With optB86b-vdW, we obtain for AlB2-type uranium diboride an average volume per atom of 11.0 Å³/atom. When it is measured, the volume is 11.28 Å³/atom (diffraction).
With HSE, we obtain for MgCd2IrO6 (P21/c) an average volume per atom of 11.3 Å³/atom.
With PET-MAD-S 1.6 (machine-learned potential), we obtain for In$_3$Al$_2$B$_2$N$_7$ (I4mm) an average volume per atom of 10.4 Å³/atom.
With r²SCAN, we obtain for CuSbTe (P213) an average volume per atom of 23.4 Å³/atom.
With r²SCAN, we obtain for ordered LiCd$_{0.5}$Zn$_{0.5}$P (R3m) an average volume per atom of 17.2 Å³/atom.
With r²SCAN, we obtain for SrCu7O12 (Im-3) an average volume per atom of 9.6 Å³/atom.
With GGA-PBEsol, we obtain for molybdenum digermanide (P6$_2$22) an average volume per atom of 14.9 Å³/atom. In experiments on MoGe2 (Pnma), the volume is 15.65 Å³/atom (diffraction).
Calculations on Sm3BiO6 (Ia-3) with r²SCAN yield an average volume per atom of 16.5 Å³/atom.